Simulation summary

Calculations on Ba1 Nb1 O6 U1 (#163) with r²SCAN+U yield an atomic volume of 17.0 Å³/atom. Calculations on F5 P1 (#194) with HSE06+D3 (remark: doubtful: two programs disagree under rVV10) yield an atomic volume of 13.7 Å³/atom. With PBEsol, we obtain for Co7 Ti3 (#12) (at 5 GPa) an atomic volume of 11.0 Å³/atom. Calculations on ordered CdSe0.5Te0.5 (#129) with LDA yield an atomic volume of 24.2 Å³/atom. Calculations on Fe3CoSi4 (P3) with r2SCAN yield an atomic volume of 10.8 Å³/atom. With rVV10, we obtain for C2Sb2O6S2 (C2/c) (at 6 GPa) an atomic volume of 14.8 Å³/atom. With PET-MAD-S 1.6 (machine-learned potential), we obtain for GaHCl (I4/mmm) an atomic volume of 24.7 Å³/atom. With r2SCAN, we obtain for Bi2 Hf1 O6 Pb1 (#146) an atomic volume of 15.7 Å³/atom. With r2SCAN, we obtain for BaZnIn3 (I-4m2) an atomic volume of 28.0 Å³/atom. With PET-OMat-S (machine-learned potential), we obtain for Bi1 Co1 Ga1 In1 La1 (#47) (1 + 1 superlattice) an atomic volume of 24.7 Å³/atom. With r²SCAN+D3(BJ), we obtain for Hf3 S3 Se2 Te1 (#156) (+2.25% biaxial strain in the (0001) plane) an atomic volume of 25.5 Å³/atom. With r²SCAN+rVV10, we obtain for C12H20N2O2 (#15) an atomic volume of 7.8 Å³/atom. With r2SCAN, we obtain for Au5 Fe1 Pd6 (#65) an atomic volume of 15.8 Å³/atom. With r2SCAN, we obtain for Bi2 O6 Zn3 (#217) an atomic volume of 17.7 Å³/atom. With r²SCAN+rVV10, we obtain for Sb1 Sc1 Se3 (#160) an atomic volume of 25.6 Å³/atom. With r²SCAN+D3(BJ), we obtain for C12H12O4 (#12) (at 3 GPa) an atomic volume of 7.5 Å³/atom. Experiment gives C12H12O4 (C2/m) at ambient pressure a volume of 9.20 Å³/atom (293 K, diffraction). Calculations on Sr2CoO3Cl (P4/nmm) (no spin) with PBEsol yield an atomic volume of 14.7 Å³/atom. In the lab, Sr2CoO3Cl (P4/nmm) shows a volume of 15.57 Å³/atom (diffraction). With PBEsol, we obtain for Mo9 Nb1 W2 (#71) (+1.5% biaxial strain in the (010) plane) an atomic volume of 15.8 Å³/atom. Calculations on LaP6N12H4 (Aem2) with r2SCAN yield an atomic volume of 10.8 Å³/atom. With r2SCAN, we obtain for C1 Mo3 (#71) an atomic volume of 13.3 Å³/atom. Calculations on Na2 O7 Te1 U1 (#40) with r2SCAN yield an atomic volume of 13.4 Å³/atom. Calculations on Cu2 S3 Si1 (#36) with r2SCAN yield an atomic volume of 17.4 Å³/atom. Calculations on Ga1 Ti2 Zn1 (#225) with r2SCAN yield an atomic volume of 15.4 Å³/atom. Calculations on Ga3 Mg1 Ni4 (#166) with MACE-MPA-0 (machine-learned potential) yield an atomic volume of 12.7 Å³/atom. With r²SCAN+rVV10, we obtain for Ac1 K2 Sc1 Te4 (#10) an atomic volume of 36.6 Å³/atom. With r²SCANh, we obtain for BaSr3Zr4O12 (I4mm) an atomic volume of 14.2 Å³/atom. Calculations on Ag2ZnSiSSe3 (Cm) with PBEsol yield an atomic volume of 22.6 Å³/atom. With r²SCAN+rVV10, we obtain for C1 Y1 (#33) an atomic volume of 17.1 Å³/atom. Calculations on Tl (#229) with r2SCAN yield an atomic volume of 30.1 Å³/atom. In experiments on it, the volume is 29.25 Å³/atom (diffraction). With r²SCAN+U, we obtain for Ba4 Co3 Nb1 O12 (#1) an atomic volume of 12.9 Å³/atom. With r²SCAN+U, we obtain for KNiPuF6 (P312) an atomic volume of 17.7 Å³/atom. With PBEsol, we obtain for In3AlPAs3 (R3m) (-3% uniaxial strain along [1-100]) an atomic volume of 25.7 Å³/atom.